First-principles data

We ran hybrid DFT (HSE06) on Ba4SiAs4 (P42/nmc) and found that its theoretical band gap is 0.87 eV.

When Be₂CoB (Pnma) is calculated with DFT (r2SCAN), the theoretical band gap is 0.00 eV.

When the (110) face of Pd₃Ta₂ (I4/mmm) (d_slab = 6.0 Å) is calculated with r2SCAN+SOC, the theoretical band gap is 0.00 eV.

When GaAu₆Ag₂Sb (C2) is calculated with hybrid DFT (HSE06), the theoretical band gap is 0.00 eV.

We ran hybrid DFT (HSE06) on TaCu₂AgSe₄ (P4̄2m) and found that its theoretical band gap is 2.32 eV.

We ran DFT (r2SCAN) on the (101̄0) face of SnFrAs (P6₃mc) (d_slab = 11.0 Å) and found that its theoretical band gap is 0.00 eV.

We ran r2SCAN+rVV10 on NiGd₆Cl₁₀ (P1̄) and found that its theoretical band gap is 0.57 eV.

We ran HSE06+D3(BJ) on GaCl₃ (P1̄) (at a pressure of 2 GPa) and found that its theoretical band gap is 5.03 eV.

When CoSbS (P213) is calculated with r2SCAN+rVV10, the theoretical band gap is 0.81 eV. Experiment gives CoSbS (Pbca) an optical gap of 0.62 eV (roughly, below 200 K, by extrapolating the optical absorption edge, on a single crystal).

When Co3Te4 (Fd-3m) is calculated with hybrid DFT (HSE06), the theoretical band gap is 0.52 eV.

We ran DFT (r2SCAN) on ScYCS (P6₃mc) and found that its theoretical band gap is 0.21 eV.

When In₂AuKS₄ (P3̄m1) is calculated with hybrid DFT (HSE06), the theoretical band gap is 2.43 eV.